DFT results

[HSE] C9H6O8Pb2 in P-1, #2: calculated E_g^dir = 4.17 eV, bandgap calculated with spin–orbit coupling (SOC) = 4.11 eV, calculated min. direct gap (incl. SOC) = 4.14 eV
[r2SCAN+rVV10] amorphous titanium lutetium zirconium oxide (Ti0.48Lu0.4Zr0.12O1.8) (remark: a learned potential made the glass): dielectric constant (electronic part) = 4.72, static dielectric constant κ = 22.4
[r²SCAN] Sb3Ta/Al2O3 stack (remark: a learned potential made the glass; this method failed a lab check: effective work function on HfO₂): EWF = 4.715 eV
[r²SCAN] ScIn4N5 in Cm, #8: lattice constant a = 11.66 Å, length of lattice vector b = 3.523 Å, unit-cell edge length c = 8.605 Å
[HSE] SrIrO3 in R-3c: calculated VBM–CBM gap = 0.4 eV [experiment: SrIrO3 (Pnma): band gap 0 eV (a metal, no gap)]
[r2SCAN + SOC] SrAgAs in P63/mmc, #194, electrons (remark: The undoped crystal's own electrons and holes change the coefficient by 10 μV/K or more up to 10¹⁸ per cm³ at 600 K and up to 10¹⁹ at 900 K, and the second set's often at heavier doping and lower temperature too. Those values hang on the gap, and on giving electrons and holes the same relaxation time. r2SCAN usually makes a gap too narrow. HSE06 gives these bands a gap of 0.32 eV): maximum PF/τ at room temperature = 9.0 ×10¹⁰ W/(m K² s), maximum PF/τ at 600 K = 32 ×10¹⁰ W/(m K² s), maximum PF/τ at 900 K = 71 ×10¹⁰ W/(m K² s)
[r2SCAN+rVV10] (100)-oriented Ba2PdGeO6 surface in Fm-3m, #225: surface energy γ = 1.1 J/m^2
[r2SCAN with independent particles and HSE06's gap, at long wavelengths] ZnGe4Se5 in R3m, #160: IPA birefringence Δn(0) in the static limit = 0.181, long-wavelength refractive index (IPA) = 4.05
[r2SCAN+rVV10] V0.476Ti0.524Te2 in P-3m1, #164, random alloy: mixing energy per atom (ΔE_mix) = -4.2 meV/atom, regular solution parameter Ω = -0.051 eV per shared site, total spin moment per atom = 0.25 μB/atom, D_calc = 6.33 g/cm³, volume expansion relative to Vegard's rule = 0.0 %
[HSE06 + SOC] CaPd3Ti4O12 in Im-3, #204, holes (remark: The holes are so heavy that they may hop rather than move in bands, which the calculation assumes): maximum PF/τ at room temperature = 13 ×10¹⁰ W/(m K² s), maximum PF/τ at 600 K = 22 ×10¹⁰ W/(m K² s), maximum PF/τ at 900 K = 22 ×10¹⁰ W/(m K² s)
[r²SCAN] Hf2ZrN2 in R-3m: atomic volume = 14 A^3/atom
[r2SCAN+rVV10] NaCd2InTe4 in I-42m, #121: Bader volume averaged over Na sites = 10.6 Å^3, Bader volume averaged over Cd sites = 25.2 Å^3, Bader volume averaged over In sites = 24.6 Å^3, Bader volume averaged over Te sites = 50.5 Å^3
[r2SCAN with HSE06 band edges] lanthanum diarsenide in Cc, #9, P-on-As substitution, 4a (0.32, 0.37, 0.97), allowed μ_i giving the lowest defect ΔH_f: defect formation energy at the valence band maximum (q = 0) = 0.09 eV
[r2SCAN+U+rVV10] KFeH4P4O14 in P-1, #2: MFA critical temperature T_c = 8.0 K, Curie-Weiss temperature θ_CW = -8.0 K, magnon bandwidth = 0.83 meV, spin-wave velocity v_sw (maximum) = 0.62 km s⁻¹
[r2SCAN+rVV10] Ba2Mg2As3 in C2/m, #12: hull distance = 8 meV/atom, cohesive energy (E_coh) = 3.66 eV/atom, D_calc = 4.58 g/cm³
[r2SCAN with HSE06 band edges] chalcopyrite GaAlP2, interstitial H atom: emission FWHM at room temperature for electron capture in charge state 0 = 0.57 eV
[r²SCAN] Zn2InSbO6 in C2/c: occupation n_3d per Zn atom = 9.9, occupied Zn 3d band centre relative to the VBM = -4.21 eV, occupation n_5s per In atom = 0.6, occupied In 5s band centre relative to the VBM = -5.29 eV, occupation n_5p per In atom = 0.7, occupied In 5p band centre relative to the VBM = -3.58 eV
[HSE06 + SOC] RhSbS4 in C2/m, #12, holes: maximum PF/τ at room temperature = 9.6 ×10¹⁰ W/(m K² s), maximum PF/τ at 600 K = 25 ×10¹⁰ W/(m K² s), maximum PF/τ at 900 K = 43 ×10¹⁰ W/(m K² s)
[r²SCAN] Ni5GeAs2 in Immm, #71: density of electronic states at ε_F = 0.63 per eV per atom
[GGA-PBEsol] HgMg3Se4 in P-43m, #215: ε_s = 10
[r2SCAN+rVV10] ZrTiTe4 in P2/m, #10, In-on-Zr substitution, substitution level 1/4: lattice constant a = 6.635 Å, length of lattice vector b = 3.912 Å, unit-cell edge length c = 6.803 Å, average bond length at the dopant site (6 nearest neighbors) = 2.949 Å, change in average atomic volume = 1.220 %
[HSE] RbTmO2 in R-3m, #166, Cl-on-O substitution (remark: further charges may be stable; 4f levels left out): (+/0) defect level above the top of the valence band = 5.12 eV, (+/0) defect level below the bottom of the conduction band = 0.04 eV
[GGA-PBEsol] Mn3S2Te in P63mc, on the lattice of Mg3S2Te: net magnetic moment μ = 2.5 μB/atom
[r²SCAN] La3YO6 in R-3, #148: La root mean square displacement (1D RMSD) at 0 K = 0.032 Å, Y root mean square displacement (1D RMSD) at 0 K = 0.035 Å, O root mean square displacement (1D RMSD) at 0 K = 0.060 Å
[r²SCAN] Heusler TiCo2Al in Fm-3m, Mo substituting for Co, 1 in 16 (remark: doubtful): substitution energy = 1.7 eV
[GGA-PBEsol] Zn5SSe4 in R3m, #160 (remark: doubtful): ε_s = 10
[r²SCAN] Mg2PdPt3Si4 in P-4m2, #115: L* value = 80, colour parameter a* = -2, b* value = 4, CIELAB chroma C* = 4
[r2SCAN + SOC] WMoS4 in Amm2, #38 (remark: The undoped crystal's own electrons and holes change the coefficient by 10 μV/K or more up to 10¹⁸ per cm³ at 900 K, and the second set's often at heavier doping and lower temperature too. Those values hang on the gap, and on giving electrons and holes the same relaxation time. r2SCAN usually makes a gap too narrow. HSE06 gives these bands a gap of 1.49 eV): 600 K thermoelectric power (TEP) without doping = -83 μV/K, 900 K thermoelectric power (TEP) without doping = -36 μV/K
[r²SCAN] LaNi2Al2 in Fddd, #70: small-sphere absorption in water over the 400–700 nm range = 21 μm²/μm³, small-sphere absorption in water over the 700–1350 nm range = 6.7 μm²/μm³
[HSE06 with r2SCAN's spin-orbit shift] antimonene/PbI2 vdW heterojunction: calculated energy gap of PbI2 = 2.54 eV, calculated energy gap of antimonene = 1.47 eV
[r²SCAN] Li11Nb12O36 in P1, #1: hole effective density of states (Nv) at room temperature = 1.6e+20 cm⁻³, splitting between the top valence band and the next same-spin band = 0.09 eV, ΔE to VB top of opposite spin = 0.13 eV
[r2SCAN+U] CsCeCrO4 in Imma: Curie temperature T_C = 31 K, MFA critical temperature T_c = 46 K, Curie-Weiss temperature θ_CW = 46 K, magnon bandwidth = 16 meV, spin wave stiffness parameter D_sw = 30 meV Å², exchange stiffness = 0.32 pJ/m